DFT results

Within PET-MAD-S 1.6+D3(BJ) (machine-learned potential), SrCaBiBr (space group R3m) is found to have an elastic constant C44 of 15.85 GPa, a Poisson's ratio (Hill average) of 0.258, a longitudinal speed of sound in a polycrystal of 2.963 km/s, a transverse speed of sound in a polycrystal of 1.693 km/s and an elastic Debye temperature of 172.6 K.
Within PET-MAD-S 1.6 (machine-learned potential), ZrNbGaC (space group P-6m2) is found to have an elastic constant C44 of 107.7 GPa, a Poisson's ratio (Hill average) of 0.242, a longitudinal speed of sound in a polycrystal of 6.228 km/s, a transverse speed of sound in a polycrystal of 3.632 km/s and an elastic Debye temperature of 479.5 K.
Nb2TaMo4 (space group R3m) was studied in SevenNet-l3i5 (machine-learned potential), where its elastic constant C44 equals 43.06 GPa, its Poisson's ratio (Hill average) equals 0.420, its longitudinal speed of sound in a polycrystal equals 5.184 km/s, its transverse speed of sound in a polycrystal equals 1.925 km/s and its elastic Debye temperature equals 253.9 K.
Na3TaS4 (space group I-42m) was studied in SevenNet-0 (machine-learned potential), where its elastic constant C44 equals 6.63 GPa, its Poisson's ratio (Hill average) equals 0.389, its longitudinal speed of sound in a polycrystal equals 3.277 km/s, its transverse speed of sound in a polycrystal equals 1.395 km/s and its elastic Debye temperature equals 153.1 K.
ScHfP2 (space group R-3m) was studied in PET-OMAD-S (machine-learned potential), where its elastic constant C44 equals 105.9 GPa, its Poisson's ratio (Hill average) equals 0.266, its longitudinal speed of sound in a polycrystal equals 5.721 km/s, its transverse speed of sound in a polycrystal equals 3.230 km/s and its elastic Debye temperature equals 410.9 K.
La2YCd (space group P4/mmm) was studied in PET-OMAD-S (machine-learned potential), where its elastic constant C44 equals 19.66 GPa, its Poisson's ratio (Hill average) equals 0.305, its longitudinal speed of sound in a polycrystal equals 3.035 km/s, its transverse speed of sound in a polycrystal equals 1.608 km/s and its elastic Debye temperature equals 173.7 K.
Within PET-MAD-S 1.6 (machine-learned potential), ordered Ba0.25Ca0.75Se (space group P4/mmm) is found to have an elastic constant C44 of 24.98 GPa, a Poisson's ratio (Hill average) of 0.233, a longitudinal speed of sound in a polycrystal of 4.655 km/s, a transverse speed of sound in a polycrystal of 2.747 km/s and an elastic Debye temperature of 294.4 K.
Within MACE-MPA-0 (machine-learned potential), Hg7S2Te5 (space group R3m) is found to have an elastic constant C44 of 11.97 GPa, a Poisson's ratio (Hill average) of 0.336, a longitudinal speed of sound in a polycrystal of 2.755 km/s, a transverse speed of sound in a polycrystal of 1.370 km/s and an elastic Debye temperature of 140.9 K.
VRuIr6 (space group P4/mmm) was studied in MACE-MPA-0 (machine-learned potential), where its elastic constant C44 equals 262.5 GPa, its Poisson's ratio (Hill average) equals 0.254, its longitudinal speed of sound in a polycrystal equals 6.064 km/s, its transverse speed of sound in a polycrystal equals 3.480 km/s and its elastic Debye temperature equals 475.1 K.
ordered Al0.25Ga0.75P0.75Sb0.25 (space group P3m1) was studied in PET-MAD-S 1.6 (machine-learned potential), where its elastic constant C44 equals 35.77 GPa, its Poisson's ratio (Hill average) equals 0.254, its Vickers hardness (empirical estimate) equals 6.269 GPa, its longitudinal speed of sound in a polycrystal equals 5.476 km/s, its transverse speed of sound in a polycrystal equals 3.145 km/s and its elastic Debye temperature equals 369.5 K.
CsGaNH (space group P3m1) was studied in PET-OMat-S (machine-learned potential), where its elastic constant C44 equals 31.58 GPa, its Poisson's ratio (Hill average) equals 0.211, its longitudinal speed of sound in a polycrystal equals 4.612 km/s, its transverse speed of sound in a polycrystal equals 2.790 km/s and its elastic Debye temperature equals 357.2 K.
CaAgSI (space group R-3m) was studied in PET-OMat-S+D3(BJ) (machine-learned potential), where its elastic constant C44 equals 12.39 GPa and its Poisson's ratio (Hill average) equals 0.295.
YNi3Zn2 (space group P6/mmm) was studied in MACE-MPA-0 (machine-learned potential), where its elastic constant C44 equals 56.96 GPa, its Poisson's ratio (Hill average) equals 0.273, its longitudinal speed of sound in a polycrystal equals 4.968 km/s, its transverse speed of sound in a polycrystal equals 2.777 km/s and its elastic Debye temperature equals 374.7 K.
Within PET-OMAD-S (machine-learned potential), AgGaTe2 (space group I-42d) is found to have an elastic constant C44 of 23.33 GPa, a highest zone-centre vibration of the computed cell of 198.7 cm⁻¹, a Poisson's ratio (Hill average) of 0.332, a longitudinal speed of sound in a polycrystal of 3.397 km/s, a transverse speed of sound in a polycrystal of 1.702 km/s and an elastic Debye temperature of 182.9 K. When AgGaTe2 (I-42d) is measured, the longitudinal speed of sound is 2.99 km/s and the Debye temperature is 212 K (chalcopyrite).
MnRhZn2 (space group P4/mmm) was studied in MACE-MPA-0 (machine-learned potential), where its elastic constant C44 equals 92.04 GPa, its highest zone-centre vibration of the computed cell equals 244.8 cm⁻¹, its Poisson's ratio (Hill average) equals 0.335, its longitudinal speed of sound in a polycrystal equals 4.917 km/s, its transverse speed of sound in a polycrystal equals 2.451 km/s and its elastic Debye temperature equals 339.5 K.
Within EAM (force field), TaCo8 (space group I4/mmm) is found to have an elastic constant C44 of 102.5 GPa, a Poisson's ratio (Hill average) of 0.339, a longitudinal speed of sound in a polycrystal of 5.200 km/s, a transverse speed of sound in a polycrystal of 2.566 km/s and an elastic Debye temperature of 377.1 K.
Within SevenNet-l3i5 (machine-learned potential), NaLaHfSnO6 (space group R3) is found to have an elastic constant C44 of 55.70 GPa, a highest zone-centre vibration of the computed cell of 756.0 cm⁻¹, an energy of mixing from NaLaSn2O6 and NaLaHf2O6 in the R3 structure of -11.34 meV/atom, a Poisson's ratio (Hill average) of 0.299, a longitudinal speed of sound in a polycrystal of 5.664 km/s and a transverse speed of sound in a polycrystal of 3.032 km/s.
Within MACE-MPA-0 (machine-learned potential), BaPt2Si (space group P63/mmc) is found to have an elastic constant C44 of 25.06 GPa, a Poisson's ratio (Hill average) of 0.336, a longitudinal speed of sound in a polycrystal of 3.413 km/s, a transverse speed of sound in a polycrystal of 1.697 km/s and an elastic Debye temperature of 199.5 K.
Within PET-OMat-S (machine-learned potential), ZrNb2N (space group P4/nmm) is found to have an elastic constant C44 of 31.59 GPa, a Poisson's ratio (Hill average) of 0.373, a longitudinal speed of sound in a polycrystal of 5.697 km/s, a transverse speed of sound in a polycrystal of 2.566 km/s and an elastic Debye temperature of 345.0 K.
ordered Rb0.8K0.2H (space group R-3m) was studied in SevenNet-0 (machine-learned potential), where its elastic constant C44 equals 7.39 GPa, its Poisson's ratio (Hill average) equals 0.299, its longitudinal speed of sound in a polycrystal equals 3.176 km/s, its transverse speed of sound in a polycrystal equals 1.701 km/s and its elastic Debye temperature equals 188.2 K.
K2HgSnTe4 (space group I-42m) was studied in PBEsol, where its elastic constant C44 equals 6.96 GPa, its Poisson's ratio (Hill average) equals 0.282, its longitudinal speed of sound in a polycrystal equals 2.358 km/s, its transverse speed of sound in a polycrystal equals 1.299 km/s and its elastic Debye temperature equals 134.2 K.
ZrPtGe (space group F-43m) was studied in PBEsol, where its elastic constant C44 equals 78.92 GPa, its Poisson's ratio (Hill average) equals 0.321, its longitudinal speed of sound in a polycrystal equals 4.878 km/s, its transverse speed of sound in a polycrystal equals 2.506 km/s and its elastic Debye temperature equals 312.2 K.
Within MACE-MPA-0 (machine-learned potential), Sr2Cu2MgO2S2 (space group I4/mmm) is found to have an elastic constant C44 of 39.55 GPa, a Poisson's ratio (Hill average) of 0.246, a longitudinal speed of sound in a polycrystal of 5.365 km/s, a transverse speed of sound in a polycrystal of 3.115 km/s and an elastic Debye temperature of 406.7 K.
PbGe8Si3 (space group P3m1) was studied in GFN1-xTB (tight binding), where its elastic constant C44 equals 20.33 GPa, its Poisson's ratio (Hill average) equals 0.339, its longitudinal speed of sound in a polycrystal equals 4.456 km/s, its transverse speed of sound in a polycrystal equals 2.200 km/s and its elastic Debye temperature equals 251.3 K.